At the HSE06 level, Na3Cd2FeO6 in C2/m shows a computed E_gap of 1.85 eV.
At the r2SCAN level, Y2MgHfO6 in R3 shows a computed E_gap of 5.39 eV.
According to DD-r²SCANH, defect chalcopyrite magnesium gallium selenide (cell parameters taken from MgAl2Se4) has a computed E_gap of 3.41 eV. In the lab, unstrained MgGa2Se4 (defect chalcopyrite-like, tetragonal, I-4) shows a band gap of 2.96 eV (powder, 300 K, UV-Vis-NIR diffuse reflectance).
At the r2SCAN level, CaAg2Ge2 in I4/mmm shows a computed E_gap of 0.00 eV.
According to r2SCAN, NaCa2TcH6 in Fm-3m has a computed E_gap of 2.17 eV.
At the r2SCAN level, Sb2TeSe2 in C2/m shows a computed E_gap of 0.63 eV.
At the r2SCAN level, Sm6Co2Ga in Immm (remark: 4f levels left out) shows a computed E_gap of 0.00 eV.
According to HSE06, La2Cu2GeSn in P-6m2 has a computed E_gap of 0.00 eV.
At the r2SCAN level, RbHgAlF6 in P312 shows a computed E_gap of 3.86 eV.
At the DD-PBE0 level, RbMgInCl6 in P312 shows a computed E_gap of 7.31 eV.
At the PBEsol level, Al3BN3P in Cm shows a computed E_gap of 0.00 eV.
According to mBEEF, rutile SnO2 in P42/mnm has a computed E_gap of 1.68 eV. Measurements on SnO2 (P42/mnm) find a band gap of 3.5 eV (approximate).
According to TASK, YScIn2N4 in R-3m (+0.8% uniaxial strain parallel to [0001]) has a computed E_gap of 2.91 eV.
According to PBEsol, Ga5NP4 in Imm2 has a computed E_gap of 0.22 eV.
At the HSE06 level, Rb3Ag2PuCl9 in C2/m shows a computed E_gap of 0.52 eV.
At the HSE06 level, C8H6N6O5 in P-1 shows a computed E_gap of 3.83 eV.
According to HSE06, IrSbPS4Br3 in P-1 has a computed E_gap of 2.57 eV.
According to GW (G0W0@r²SCAN), gamma-selenium dioxide has a computed E_gap of 5.87 eV.
According to r2SCAN, Co3Ge2 in R-3m has a computed E_gap of 0.00 eV.
At the PBEsol level, La3InC in Pm-3m shows a computed E_gap of 0.00 eV.
According to r2SCAN, Cd2Cu2SiGe in P-6m2 (remark: doubtful: it relaxed to a cell whose proportions differ from the given one's by over 8%) has a computed E_gap of 0.00 eV.
At the G0W0 with spin-orbit coupling level, Li2SnO3 in P3112 shows a computed E_gap of 5.01 eV.
At the r²SCAN-L level, Sn3P2Se6 in P-3 (cell parameters taken from Sn3As2Se6) shows a computed E_gap of 0.25 eV.
According to r2SCAN, Sb2As5P5 in Pc (periodic 2/2 multilayer) has a computed E_gap of 0.00 eV.
According to HSE06, MgGeP2 in P41212 has a computed E_gap of 1.84 eV. As measured, MgGeP2 (sphalerite, F-43m) has a band gap of 2.0 eV.
At the SCAN level, BaCdSe2 in P63/mmc shows a computed E_gap of 1.49 eV.
According to LAK, CdHg3Te4 in I-42m (cell parameters taken from MgHg3Te4) has a computed E_gap of 0.00 eV.
According to HISS, Y2SbTe in C2/m has a computed E_gap of 0.00 eV.
According to r²SCAN+rVV10, Ag2PdP2O7 in C2/c has a computed E_gap of 1.62 eV.
At the DD-PBE0 level, rhombohedral BTO in R3m (+1% uniaxial strain parallel to [11-20]) shows a computed E_gap of 3.66 eV. Measurements on BaTiO3 (P4mm) find a band gap of 3.3 eV (n-type).
According to HSE06, CsIrHF6 in P1 has a computed E_gap of 2.25 eV.
According to HSE06, C17H18O3 in P-1 has a computed E_gap of 3.45 eV.